## tetragonal HfZrTi2P2 (I4mm)
r²SCAN results
modulus of elasticity in shear: 94 GPa
Young's modulus of elasticity: 236 GPa

## beta-FeMoO4 (C2/m)
r2SCAN+U results
highest spin moment in any atom-centred sphere: 3.46 Bohr magnetons

## orthorhombic Ba2MgIn3 (Fmmm)
r²SCAN results
ρλ along the worst axis: 61.4 ×10⁻¹⁶ Ω m²

## C15 ScIr2 (Fd-3m)
vdW-DF3-opt2 results
formation energy: -0.74 eV atom⁻¹
measured: formation enthalpy -199 kJ/mol (by direct synthesis calorimetry)

## orthorhombic Y2ZrIr2In3 (Amm2)
r²SCAN results
absorption cross section per unit volume of a small sphere in water from 400 to 700 nm: 16 μm²/μm³
absorption cross section per unit volume of a small sphere in water from 700 to 1350 nm: 4.7 μm²/μm³

## Li2GeSe3 (Imm2)
HSE06 results
calculated band gap Eg: 1.53 eV

## orthorhombic LaAg2In2 (Fmmm)
PET-OMAD-S (machine-learned potential) results
remark: doubtful: it relaxed to a cell whose proportions differ from the given one's by over 8%
maximum zone-centre vibrational frequency of the computational cell: 188.0 cm-1

## CdGa2SnAs4 (I-42m)
r2SCAN with spin–orbit coupling results
remark: The undoped crystal's own electrons and holes change the coefficient by 10 μV/K or more up to 10¹⁹ per cm³ at 600 K and up to 10¹⁹ at 900 K, and the second set's often at heavier doping and lower temperature too. Those values, of which some even have their sign reversed, hang on the gap, and on giving electrons and holes the same relaxation time. r2SCAN usually makes a gap too narrow. HSE06 gives these bands a gap of 0.57 eV
undoped electrical conductivity over relaxation time along the a axis at 300 K: 0.017 ×10¹⁸ per Ω m s
undoped electrical conductivity over relaxation time along the a axis at 600 K: 0.31 ×10¹⁸ per Ω m s
undoped electrical conductivity over relaxation time along the a axis at 900 K: 0.97 ×10¹⁸ per Ω m s
relaxation-time-normalized electrical conductivity of the undoped crystal parallel to the c axis at 300 K: 0.013 ×10¹⁸ per Ω m s
relaxation-time-normalized electrical conductivity of the undoped crystal parallel to the c axis at 600 K: 0.24 ×10¹⁸ per Ω m s
relaxation-time-normalized electrical conductivity of the undoped crystal parallel to the c axis at 900 K: 0.78 ×10¹⁸ per Ω m s

## monoclinic Ag2MgP2S6 (C2/c), temp. 300 K
r2SCAN+rVV10 results
phononic part of the thermal conductivity for heat flow along the crystallographic a axis: 2.1 W m-1 K-1
lattice thermal conductivity along [010]: 1.7 W m-1 K-1
κ_lat (c axis): 0.56 W m-1 K-1

## ZrNbSb (Pnma), 121Sb Mössbauer spectrum
r²SCAN results
isomer shift (IS) at the Sb site relative to InSb: 2.56 mm/s
eQV_zz(Sb): -1.97 mm/s
EFG tensor eigenvalue Vzz for Sb: 4.49 ×10²¹ V/m²
ηQ(Sb): 0.32

## Pd6Sn2Sb (P-62m)
r²SCAN results
average net Bader charge per Pd atom: -0.32 e
average net Bader charge per Sn atom: 0.68 e
average net Bader charge per Sb atom: 0.53 e

## tetragonal MgNi2P2 (I4/mmm)
r²SCAN results
modulus of elasticity in shear: 45 GPa
Young's modulus of elasticity: 123 GPa